Simulation summary

Compound & Symmetry & Case & Functional & Remark & Result & experiment \\
\hline
Ca$_2$CuCoN$_2$ & Pmmm, no. 47 & evaluated at temperature T = 600 K & r²SCAN & - & lattice thermal conductivity (κ$_l$) along [100] 14 W/(m·K); lattice thermal conductivity κ$_l$ in the b direction 8.9 W/(m·K); LTC along the c-axis 2.9 W/(m·K) & - \\
double perovskite La$_2$MgSnO$_6$ & - & evaluated at temperature T = 300 K & r²SCAN & - & lattice heat conductivity 4.7 W/(m·K); isotope-pure lattice thermal conductivity (LTC) 4.7 W/(m·K); lattice thermal conductivity of a polycrystal with 100 nm grains 2.9 W/(m·K); lattice thermal diffusivity 1.8 mm²/s; C$_V$/V 2.57 MJ/(m³ K); anharmonic linewidth/frequency (heat-capacity-weighted, %) 2.5 & - \\
MgMn(SeO$_4$)$_2$ & I$\bar{4}$m2, no. 119 & evaluated at temperature T = 300 K & r2SCAN+U & - & lattice heat conductivity 2.0 W/(m·K); isotope-pure lattice thermal conductivity (LTC) 2.0 W/(m·K); lattice thermal conductivity of a polycrystal with 100 nm grains 1.8 W/(m·K); lattice thermal diffusivity 0.77 mm²/s; C$_V$/V 2.60 MJ/(m³ K); anharmonic linewidth/frequency (heat-capacity-weighted, %) 6.3 & - \\
Na3LiWO5 & P-1 & at 300 K & r²SCAN & - & lattice heat conductivity 2.5 W/(m·K); isotope-pure lattice thermal conductivity (LTC) 2.5 W/(m·K); lattice thermal conductivity of a polycrystal with 100 nm grains 2.0 W/(m·K); lattice thermal diffusivity 0.89 mm²/s; C$_V$/V 2.87 MJ/(m³ K); anharmonic linewidth/frequency (heat-capacity-weighted, %) 3.6 & - \\
O3-NaRhO$_2$ & - & evaluated at temperature T = 300 K & r²SCAN & - & lattice heat conductivity 39 W/(m·K); isotope-pure lattice thermal conductivity (LTC) 39 W/(m·K); lattice thermal conductivity of a polycrystal with 100 nm grains 24 W/(m·K); lattice thermal diffusivity 13 mm²/s; C$_V$/V 3.00 MJ/(m³ K); anharmonic linewidth/frequency (heat-capacity-weighted, %) 1.0 & - \\
Rb$_2$S$_2$ & Immm, no. 71 & evaluated at temperature T = 300 K & r2SCAN+rVV10 & - & lattice heat conductivity 2.3 W/(m·K); isotope-pure lattice thermal conductivity (LTC) 2.3 W/(m·K); lattice thermal conductivity of a polycrystal with 100 nm grains 1.7 W/(m·K); lattice thermal diffusivity 2.2 mm²/s; C$_V$/V 1.08 MJ/(m³ K); anharmonic linewidth/frequency (heat-capacity-weighted, %) 7.3 & - \\
Ba$_3$Zn$_2$P$_4$ & C2/m, no. 12 & evaluated at temperature T = 300 K & r2SCAN+rVV10 & - & lattice heat conductivity 2.3 W/(m·K); isotope-pure lattice thermal conductivity (LTC) 2.3 W/(m·K); lattice thermal conductivity of a polycrystal with 100 nm grains 1.6 W/(m·K); lattice thermal diffusivity 1.5 mm²/s; C$_V$/V 1.53 MJ/(m³ K); anharmonic linewidth/frequency (heat-capacity-weighted, %) 2.5 & - \\
RbCl & Pm$\bar{3}$m, no. 221 & evaluated at temperature T = 300 K & r2SCAN+rVV10 & - & lattice heat conductivity 1.6 W/(m·K); isotope-pure lattice thermal conductivity (LTC) 1.6 W/(m·K); lattice thermal conductivity of a polycrystal with 100 nm grains 1.1 W/(m·K); lattice thermal diffusivity 1.2 mm²/s; C$_V$/V 1.38 MJ/(m³ K); anharmonic linewidth/frequency (heat-capacity-weighted, %) 5.8 & RbCl (Fm-3m): thermal conductivity 2.8 W/(m K) (300 K) \\
AgAl$_5$Te$_8$ & P$\bar{4}$2m, no. 111 & evaluated at temperature T = 600 K & r2SCAN+rVV10 & - & lattice thermal conductivity (κ$_l$) along [100] 1.6 W/(m·K); lattice thermal conductivity κ$_l$ in the b direction 1.6 W/(m·K); LTC along the c-axis 0.56 W/(m·K) & - \\
PrPS & Pnma, no. 62 & evaluated at temperature T = 300 K & r²SCAN & - & lattice thermal conductivity (κ$_l$) along [100] 6.0 W/(m·K); lattice thermal conductivity κ$_l$ in the b direction 8.2 W/(m·K); LTC along the c-axis 3.3 W/(m·K) & - \\
MoTeSe & R3m, no. 160 & evaluated at temperature T = 300 K & r2SCAN+rVV10 & - & lattice heat conductivity 22 W/(m·K); isotope-pure lattice thermal conductivity (LTC) 24 W/(m·K); lattice thermal conductivity of a polycrystal with 100 nm grains 10 W/(m·K); lattice thermal diffusivity 13 mm²/s; C$_V$/V 1.68 MJ/(m³ K); anharmonic linewidth/frequency (heat-capacity-weighted, %) 0.37 & - \\
LaGeS3 & P21/c & at 600 K & r²SCAN & - & lattice thermal conductivity (κ$_l$) along [100] 0.73 W/(m·K); lattice thermal conductivity κ$_l$ in the b direction 0.91 W/(m·K); LTC along the c-axis 0.75 W/(m·K) & - \\
AgGa$_5$S$_8$ & P$\bar{4}$2m, no. 111 & evaluated at temperature T = 300 K & r²SCAN & - & lattice heat conductivity 4.0 W/(m·K); isotope-pure lattice thermal conductivity (LTC) 4.0 W/(m·K); lattice thermal conductivity of a polycrystal with 100 nm grains 2.6 W/(m·K); lattice thermal diffusivity 2.3 mm²/s; C$_V$/V 1.70 MJ/(m³ K); anharmonic linewidth/frequency (heat-capacity-weighted, %) 1.7 & - \\
Sr$_2$MnZrS$_5$ & Cmc2$_1$, no. 36 & evaluated at temperature T = 300 K & r²SCAN & - & lattice thermal conductivity (κ$_l$) along [100] 2.5 W/(m·K); lattice thermal conductivity κ$_l$ in the b direction 0.99 W/(m·K); LTC along the c-axis 0.89 W/(m·K) & - \\
WTe2 & R3m & at 300 K & r2SCAN+rVV10 & - & lattice heat conductivity 19 W/(m·K); isotope-pure lattice thermal conductivity (LTC) 19 W/(m·K); lattice thermal conductivity of a polycrystal with 100 nm grains 8.3 W/(m·K); lattice thermal diffusivity 12 mm²/s; C$_V$/V 1.53 MJ/(m³ K); anharmonic linewidth/frequency (heat-capacity-weighted, %) 0.36 & - \\
IrGe & Pnma & at 600 K & r²SCAN & metallic, and in good metals electrons carry most of the heat; by r2SCAN, their part is 21 W/(m K) at 300 K; the lattice part leaves out scattering by electrons, so may be too high & lattice thermal conductivity (κ$_l$) along [100] 2.7 W/(m·K); lattice thermal conductivity κ$_l$ in the b direction 1.4 W/(m·K); LTC along the c-axis 2.2 W/(m·K) & - \\